rock-salt ZrN was studied in DFT-r2SCAN, where its volume V at T = 300 K equals 12.17 A^3/atom, its density ρ at T = 300 K equals 7.18 g/cm³, its static-lattice bulk modulus equals 262 GPa, its K(T = 0 K) equals 257 GPa, its K(T = 300 K) equals 254 GPa and its C_p(300 K) equals 40.8 J/(mol K). When ZrN (Fm-3m) is measured, the volume is 11.99 Å³/atom (diffraction), the density is 7.349 g/cm³ (NaCl type, X-ray density), the bulk modulus is 248 GPa and the heat capacity is 39.6 J/(mol K) (rock salt).

Hf6ZrIn (space group Amm2) was studied in DFT-r2SCAN, where its convex hull distance ΔE_hull equals 44 meV/atom, its E_coh equals 5.85 eV atom⁻¹, its density of states at the Fermi level equals 0.81 per eV per atom, its unrenormalised electronic heat capacity coefficient equals 15.28 mJ/(mol K²), its density ρ equals 11.93 g/cm³ and its spin-orbit-corrected formation energy per atom equals -0.070 eV atom⁻¹.

cubic perovskite BaRuO3 (space group Pm-3m) was studied in DFT-r2SCAN, where its convex hull distance ΔE_hull equals 32 meV/atom, its E_coh equals 5.39 eV atom⁻¹, its density of states at the Fermi level equals 0.24 per eV per atom, its unrenormalised electronic heat capacity coefficient equals 2.90 mJ/(mol K²) and its density ρ equals 7.32 g/cm³.

Within PET-MAD, harmonic, on a structure that the potential relaxed and DFT didn't, CdZn4O5 (space group Cmc21) is found to have an upper-to-lower edge frequency ratio of the lowest phonon band gap (machine-learning potential, 1 if no gap) of 1, a MLIP zero-point energy E_ZPE of 56.1 meV/atom and a S_vib (298 K, MLIP) of 234 J/(mol K).

Within DFT-r2SCAN, tetragonal MgAgP (space group P4/nmm) is found to have an entropy at 298.15 K of 107.19 J/(mol K).

Within DFT-r2SCAN, A15 Mo3Sn (space group Pm-3n) is found to have a Cv (T = 50 K) of 20.0 J/(mol K), a Cv (T = 100 K) of 58.4 J/(mol K), a Cv (T = 200 K) of 86.0 J/(mol K), a Cv (T = 298 K) of 93.2 J/(mol K), a Cv (T = 600 K) of 98.0 J/(mol K) and a Cv (T = 1000 K) of 99.2 J/(mol K).

orthorhombic Mn2ZnN (space group Cmcm) was studied in r2SCAN, harmonic, at constant volume, where its C_V(298 K) from r2SCAN harmonic phonons equals 85.6 J/(mol K).

Within DFT-r2SCAN, orthorhombic ordered Mg1.5Zn4.5Au (space group Immm) is found to have a convex hull distance ΔE_hull of 90 meV/atom, an E_coh of 1.93 eV atom⁻¹, a density of states at the Fermi level of 0.27 per eV per atom, an unrenormalised electronic heat capacity coefficient of 4.48 mJ/(mol K²), a density ρ of 7.50 g/cm³ and a spin-orbit-corrected formation energy per atom of -0.137 eV atom⁻¹.

Within PBEsol+DMFT, rhombohedral Mo2W5 (space group R-3m) is found to have an electronic specific-heat coefficient γ of 7.294 mJ/(mol K²).

Within r2SCAN+rVV10, amorphous 75SiO2·25La2O3 (remark: a learned potential made the glass) is found to have a vibrational entropy at 300 K of 2.23 k_B per atom and a vibrational zero-point energy of 84.6 meV/atom.

NiAs-type TiAs (space group P6_3/mmc) was studied in DFT-r2SCAN, where its vibrational entropy at 50 K equals 3.2 J/(mol K), its vibrational entropy at 100 K equals 15.0 J/(mol K), its vibrational entropy at 200 K equals 39.4 J/(mol K), its vibrational entropy at 298 K equals 57.0 J/(mol K), its vibrational entropy at 600 K equals 90.4 J/(mol K) and its vibrational entropy at 1000 K equals 115.6 J/(mol K).

tavorite-type Fe(SO4)F (space group C2/c) was studied in r2SCAN+U, where its Cv (T = 50 K) equals 18.2 J/(mol K), its Cv (T = 100 K) equals 50.4 J/(mol K), its Cv (T = 200 K) equals 92.4 J/(mol K), its Cv (T = 298 K) equals 116.9 J/(mol K), its Cv (T = 600 K) equals 151.9 J/(mol K) and its Cv (T = 1000 K) equals 165.2 J/(mol K).

BaSc2Sn3 (space group C2/m) was studied in PET-OMat, harmonic, on a structure that the potential relaxed and DFT didn't, where its upper-to-lower edge frequency ratio of the lowest phonon band gap (machine-learning potential, 1 if no gap) equals 1.03, its MLIP zero-point energy E_ZPE equals 21.8 meV/atom and its S_vib (298 K, MLIP) equals 258.0 J/(mol K).

Within DFT-r2SCAN, orthorhombic Ni5Pt7 (space group Pmmm) is found to have a convex hull distance ΔE_hull of 78 meV/atom, an E_coh of 5.30 eV atom⁻¹, a density of states at the Fermi level of 1.00 per eV per atom, an unrenormalised electronic heat capacity coefficient of 28.3 mJ/(mol K²), a density ρ of 16.76 g/cm³ and a spin-orbit-corrected formation energy per atom of -0.042 eV atom⁻¹.

Within DFT-r2SCAN, Ca4ZrTa3N8 (space group R-3m) is found to have a convex hull distance ΔE_hull of 13 meV/atom, an E_coh of 6.28 eV atom⁻¹, a density of states at the Fermi level of 0.27 per eV per atom, an unrenormalised electronic heat capacity coefficient of 10.1 mJ/(mol K²), a density ρ of 7.65 g/cm³ and a spin-orbit-corrected formation energy per atom of -1.516 eV atom⁻¹.

Within DFT-r2SCAN, monoclinic CsSb2F7 (space group C2/c) is found to have a vibrational entropy at 50 K of 58 J/(mol K), a vibrational entropy at 100 K of 133 J/(mol K), a vibrational entropy at 200 K of 249 J/(mol K), a vibrational entropy at 298 K of 332 J/(mol K), a vibrational entropy at 600 K of 495 J/(mol K) and a vibrational entropy at 1000 K of 619 J/(mol K).

orthorhombic AgAu5 (space group Cmmm) was studied in DFT-r2SCAN, where its convex hull distance ΔE_hull equals 2 meV/atom, its E_coh equals 3.37 eV atom⁻¹, its density of states at the Fermi level equals 0.26 per eV per atom, its unrenormalised electronic heat capacity coefficient equals 3.60 mJ/(mol K²), its density ρ equals 17.31 g/cm³ and its spin-orbit-corrected formation energy per atom equals -0.037 eV atom⁻¹.

Within DFT-r2SCAN, rhombohedral Ti3Pd2Al2 (space group R-3m) is found to have a convex hull distance ΔE_hull of 32 meV/atom, an E_coh of 4.78 eV atom⁻¹, a density of states at the Fermi level of 0.33 per eV per atom, an unrenormalised electronic heat capacity coefficient of 5.53 mJ/(mol K²) and a density ρ of 6.18 g/cm³.

Within DFT-r2SCAN, orthorhombic Sc3Cu (space group Pnma) is found to have a convex hull distance ΔE_hull of 20 meV/atom, an E_coh of 4.13 eV atom⁻¹, a density of states at the Fermi level of 0.38 per eV per atom, an unrenormalised electronic heat capacity coefficient of 3.60 mJ/(mol K²) and a density ρ of 3.94 g/cm³.

cubic Cu2ZrIn (space group Fm-3m) was studied in ab initio molecular dynamics (r2SCAN, at a learned potential's melting point), where its latent heat of fusion (AIMD) equals 97.6 kJ/mol, its (V_liquid − V_solid)/V_solid at T_m equals 8.8 %, its mean atomic volume of the crystal at the computed melting point from first-principles molecular dynamics equals 17.19 A^3/atom, its DFT-MD liquid density ρ_L at the computed T_m equals 7.39 g/cm³, its average atomic diffusion coefficient in the melt at the calculated melting point (AIMD) equals 1.1 10⁻⁵ cm²/s and its DFT-MD melt DOS(E_F) at the computed melting point equals 0.62 per eV and atom.

Within PBEsol+DMFT, orthorhombic Hf6VZn5 (space group Cmmm) is found to have an electronic specific-heat coefficient γ of 34.72 mJ/(mol K²).

Within DFT-r2SCAN, orthorhombic TiW (space group Cmmm) is found to have a vibrational entropy at 50 K of 5.2 J/(mol K), a vibrational entropy at 100 K of 20.0 J/(mol K), a vibrational entropy at 200 K of 46.4 J/(mol K), a vibrational entropy at 298 K of 64.6 J/(mol K), a vibrational entropy at 600 K of 98.4 J/(mol K) and a vibrational entropy at 1000 K of 123.6 J/(mol K).

Within r2SCAN+rVV10, monoclinic Ba4TeSeI2 (space group P2/m) is found to have a Cv (T = 50 K) of 124.0 J/(mol K), a Cv (T = 100 K) of 174.4 J/(mol K), a Cv (T = 200 K) of 192.8 J/(mol K), a Cv (T = 298 K) of 196.8 J/(mol K), a Cv (T = 600 K) of 198.4 J/(mol K) and a Cv (T = 1000 K) of 199.2 J/(mol K).

BaNiCuAs2 (space group I-4m2) was studied in DFT-r2SCAN, where its convex hull distance ΔE_hull equals 21 meV/atom, its E_coh equals 3.93 eV atom⁻¹, its density of states at the Fermi level equals 0.57 per eV per atom, its unrenormalised electronic heat capacity coefficient equals 6.70 mJ/(mol K²) and its density ρ equals 6.65 g/cm³.